{"formula": "Hg3Ge23", "sg": "Pm-3n", "xc": "HSE06", "calculated VBM–CBM gap [eV]": 1.3}
{"formula": "NaYMgGe2Se6", "sg": "P312", "xc": "HSE06", "calculated VBM–CBM gap [eV]": 2.6}
{"formula": "Au4SnSb", "sg": "P4mm", "xc": "PET-MAD-S 1.6 (machine-learned potential)", "highest Γ-point phonon frequency of the simulation cell [cm^-1]": 137.3}
{"formula": "Tl3CmCl6", "sg": "P2_1/c", "xc": "r2SCAN+rVV10", "Bader partial charge averaged over Tl sites [e]": 0.76, "average QTAIM charge on Cm [e]": 2.05, "Bader partial charge averaged over Cl sites [e]": -0.72}
{"formula": "LaZnIn2", "sg": "Cmcm", "xc": "r2SCAN", "average interband dielectric loss factor ε″ over the 800–2500 nm band": 41}
{"formula": "scandium aluminate perovskite", "sg": "Pnma", "xc": "r2SCAN", "B0 [GPa]": 230, "experimental value": "bulk modulus 218 GPa (GdFeO3-type perovskite, isothermal, from high-pressure compression)"}
{"formula": "zircon-type calcium chromate", "xc": "derived from a search for surface states (r2SCAN)", "bulk bandgap retention at the surface with a semilocal functional [%]": 92}
{"formula": "BaAuP", "sg": "P6_3/mmc", "xc": "HSEsol", "formation energy from the elements [eV per atom]": -1.0}
{"formula": "BaPd2S3", "sg": "P21/m", "xc": "r2SCAN", "r2SCAN high-frequency relative permittivity": 8.85}
{"formula": "CrSnSe2", "sg": "R-3m", "xc": "HSE06", "calculated VBM–CBM gap [eV]": 0.0}
{"formula": "(NH4)2MoO4", "sg": "C2/m", "xc": "r2SCAN+rVV10 shifted to the HSE06 gap", "E_onset (direct absorption, α = 1/μm) [eV]": 6.11, "calculated onset–gap separation (E_onset − E_gap) [eV]": 0.14, "E_onset (direct absorption, α = 10/μm) [eV]": 6.18, "absorption coefficient at 589 nm from direct transitions [per μm]": 0.00, "ideal solar conversion efficiency of a 0.5 micron thick PV cell without phonon-assisted absorption [%]": 0.0}
{"formula": "YCd2", "sg": "P6/mmm", "xc": "r2SCAN", "density of states at the Fermi energy [per eV per atom]": 0.61}
{"formula": "CrNi2Rh", "sg": "P4/mmm", "xc": "r2SCAN", "N_3d(EF) of Cr in states/(eV·Cr atom)": 1.06, "N_3d(EF) of Ni in states/(eV·Ni atom)": 1.33, "N_4d(EF) of Rh in states/(eV·Rh atom)": 0.87}
{"formula": "AgCuNi2F8", "sg": "Cmmm", "case": "(110) surface, ending in half a plane of AgCu over 2 F", "xc": "r2SCAN", "outward relaxation of surface Cu atoms relative to the slab center [Å]": -1.11, "outward relaxation of surface Ag atoms relative to the slab center [Å]": -0.81}
{"formula": "CaZrV2O8", "sg": "I-4m2", "case": "point defect Vac_V, 2b (0, 0, 0.5)", "xc": "r2SCAN with HSE06 band edges", "unpaired electron number in the q = +3 state": 2, "unpaired electron number in the q = +2 state": 1, "unpaired electron number in the q = -1 state": 0.00, "unpaired electron number in the q = -2 state": 1, "unpaired electron number in the q = -3 state": 0.00, "unpaired electron number in the q = -5 state": 0.00}
{"formula": "Ti2W5", "sg": "R-3m", "xc": "HISS", "calculated VBM–CBM gap [eV]": 0.0}
{"formula": "chalcopyrite copper aluminum ditelluride", "xc": "Meep, on r2SCAN with the gap of HSE06", "WGP extinction ratio at λ = 365 nm [dB]": 19.5, "WGP transmittance T at λ = 365 nm [%]": 70}
{"formula": "Y2AlSi", "sg": "P21/m", "xc": "r2SCAN", "average energy of a set of vacancies [eV]": 2.35}
{"formula": "La2Ag6Zn3", "sg": "P-62m", "xc": "r2SCAN", "reflectance at 450 nm [%]": 57, "reflectance at 550 nm [%]": 63, "reflectance at 633 nm [%]": 67, "reflectance at 650 nm [%]": 69}
{"formula": "KS8", "sg": "I4/mmm", "xc": "HSE06", "lowest zone-center optical phonon frequency (negative if imaginary) [cm^-1]": -569.4}
{"formula": "V4AlGeC2", "sg": "P-6m2", "xc": "r2SCAN", "volume-normalized absorption cross section of a small nanosphere in water (400–700 nm) [μm²/μm³]": 13, "volume-normalized absorption cross section of a small nanosphere in water (700–1350 nm) [μm²/μm³]": 6.0}
{"formula": "YZn5", "sg": "P6/mmm", "xc": "phonons alone in r2SCAN, at 300 K", "r2SCAN electron mean free path at 300 K, including any spin-orbit correction [nm]": 9.4, "phonon contribution to the electrical resistivity at 300 K at the r2SCAN level, with any spin-orbit coupling (SOC) correction included [micro-ohm cm]": 15.98}
{"formula": "MgSc2SnO6", "sg": "R3", "xc": "GW (G₀W₀@r2SCAN)", "calculated min. direct gap [eV]": 5.904}
{"formula": "ScRhPtAl", "sg": "F-43m", "xc": "r2SCAN", "calculated VBM–CBM gap [eV]": 0.0}
{"formula": "Y5C", "sg": "C2/m", "xc": "r2SCAN", "formation energy from the elements [eV per atom]": -0.2}
{"formula": "MgSnN2", "sg": "I-42d", "case": "holes", "xc": "HSE06+SOC", "thermopower at 900 K for a doping level of 1e+18 cm⁻³ [μV K⁻¹]": 812, "thermopower at 900 K for a doping level of 1e+19 cm⁻³ [μV K⁻¹]": 614, "thermopower at 900 K for a doping level of 1e+20 cm⁻³ [μV K⁻¹]": 416, "thermopower at 900 K for a doping level of 1e+21 cm⁻³ [μV K⁻¹]": 223}
{"formula": "Ag2SnGeS4", "sg": "Pmn2_1", "case": "point defect Sn_Ge", "xc": "r2SCAN with HSE06 band edges", "(2-/0) CTL above the VBM [eV]": 1.83, "(2-/0) CTL below the CBM [eV]": 0.36}
{"formula": "Ba2GdRuO6", "sg": "Fm-3m", "xc": "r2SCAN", "B0 [GPa]": 144}
{"formula": "ZnGa", "sg": "C2/m", "xc": "r2SCAN", "real relative permittivity (n² − k²) at 633 nm": -28, "optical dielectric constant (imaginary part, 633 nm)": 38}
{"formula": "Fr2RuO2F4", "sg": "C2/m", "xc": "r2SCAN", "Vzz(O) [×10²¹ V/m²]": -7.86, "(Vxx − Vyy)/Vzz at the O site": 0.02, "absolute value of the nuclear quadrupole coupling constant of oxygen [MHz]": 4.86, "highest-frequency O NQR line [MHz]": 1.46, "Vzz(F) [×10²¹ V/m²]": 16.0, "(Vxx − Vyy)/Vzz at the F site": 0.13}
{"formula": "Hg7S2Se3Te2", "sg": "R3m", "case": "on the lattice of Cd7S2Se3Te2", "xc": "PET-OMAD-S (machine-learned potential)", "lowest zone-center optical phonon frequency (negative if imaginary) [cm^-1]": 10.26}
{"formula": "CaZn2N2", "sg": "P-3m1", "xc": "HSE06+D3", "calculated smallest valence-to-conduction band separation at the same k-point [eV]": 2.08, "experimental value": "band gap 1.92 eV (trigonal, isostructural to CaMg2N2, ceramic, 300 K, photoluminescence)"}